Computed values

amorphous 31.2Y2O3·28.8Ta2O5·40TiO2; r²SCAN+rVV10 (remark: a learned potential made the glass); harmonic heat capacity (100 K) 0.161 J/(g K); harmonic heat capacity (150 K) 0.243 J/(g K); harmonic heat capacity (200 K) 0.307 J/(g K); harmonic heat capacity (250 K) 0.354 J/(g K); harmonic heat capacity (300 K) 0.389 J/(g K); harmonic heat capacity (400 K) 0.435 J/(g K)
GaPSe4 [C2221]; r²SCAN+rVV10; electron mass (along a) 0.51 m_e; electron mass (along c) 0.63 m_e; electron mass (along b) 1.3 m_e
wurtzite gallium mononitride [P63mc], C atom occupying a Ga lattice site next to an O atom occupying a N lattice site (CGa–ON); HSE06; net spin moment (charge +2) 0 μB; net spin moment (charge +1) 1 μB
S3Se2TeTi3 [R3], keeping the Hf3S3Se2Te lattice; r²SCAN+D3(BJ); lowest optical phonon at the zone centre (negative if imaginary) 81.80 cm⁻¹
tetragonal yttrium dicarbide; r²SCAN-L; formation energy -0.45 eV per atom [expt.: formation enthalpy = -90.9 kJ/mol (at 298 K, by Knudsen effusion mass spectrometry)]
tetragonal AgCl2Cs; optPBE-vdW; volume 32.3 Å³ per atom [expt.: AgCl2Cs (Cmcm): volume = 29.84 Å³/atom (diffraction)]
BBaF10P [P-62m]; r²SCAN; hole mass (in the ab plane) 46 m_e; hole mass (along c) 24 m_e
Mg2N2Zn [I4/mmm]; PBEsol; lowest optical phonon at the zone centre (negative if imaginary) 162.8 cm⁻¹; mean lattice thermal conductivity at 300 K 16.68 W/(m K); lattice thermal conductivity across the c axis at 300 K 15.49 W/(m K); lattice thermal conductivity along the c axis at 300 K 19.05 W/(m K); mean lattice thermal conductivity at 300 K with a single isotope of each element 17.79 W/(m K)